First-principles data

Compound	Symmetry	System	Method	Result	observed
fluorite-type SrCl2	Fm-3m	-	PBE0@PBE	theoretical direct band gap 7.625 eV	band gap = 7.5 eV
hexagonal CaBeSi	P-6m2, no. 187	-	linear response in r2SCAN	λep 0.39	-
alpha-GeTe	-	under uniaxial strain of -1.2% in the [0001] direction	PBEsol	frequency of the lowest Γ-point optical mode (negative values denote imaginary frequencies) 68.65 cm⁻¹	-
trigonal LuCuTe2	P3m1, no. 156	-	HSE06	theoretical energy band gap 1.27 eV	-
trigonal CdZnSSe	P3m1, no. 156	-	PBEsol	single-crystal elastic constant C33 112.9 GPa; single-crystal elastic constant C44 17.88 GPa; VRH Poisson's ratio 0.347; polycrystalline longitudinal elastic wave velocity vl 4.238 km s⁻¹; transverse elastic wave velocity in the polycrystal 2.054 km s⁻¹; elastic-constant Debye temperature TD 239.6 K	-
cubic Co2H	Pn-3m, no. 224	element: H	PBEsol, harmonic	PBEsol frequency of the lowest zone-center optical mode (imaginary given as negative) 109 cm⁻¹; PBEsol wavenumber of the highest mode at q = 0 with no LO-TO correction 1531 cm⁻¹; min ωph(q) over cell-doubling q (PBEsol, < 0 if imaginary) 78 cm⁻¹; most negative phonon frequency (PBEsol, 0 if no imaginary modes) 0 cm⁻¹; upper edge of the PBEsol phonon spectrum 1560 cm⁻¹; centroid of the PBEsol phonon density of states 617 cm⁻¹	-
Rh4AlZn3	Im-3m	-	PBEsol	polycrystalline longitudinal elastic wave velocity vl 5.746 km s⁻¹; transverse elastic wave velocity in the polycrystal 3.077 km s⁻¹; elastic-constant Debye temperature TD 433.6 K	-
RbYS2	R-3m	-2% biaxial strain in the (0001) plane	mBJ	theoretical energy band gap 3.18 eV	RbYS2 (R-3m): optical gap = 4.04 eV (at room temperature, from photoluminescence excitation spectra, on an Eu-doped single crystal)
RbScHfO4	C2/m	-	HSE06	theoretical energy band gap 6.48 eV	-
monoclinic Sn3S4Se2	Cm, no. 8	2D sheet, 2 monolayers	PBE+D3(BJ)	cleavage energy Ecl 0.35 J/m²	-
HfSTe	C2/m	sheet, 1 layer	PBE+D3(BJ)	cleavage energy Ecl 0.42 J/m²	-
wurtzite CuCl	P63mc	-1% biaxial strain in the (0001) plane	PBE	total energy per atom referenced to zero strain 0.954 meV/atom; mean in-plane stress (negative in compression) -0.597 GPa	-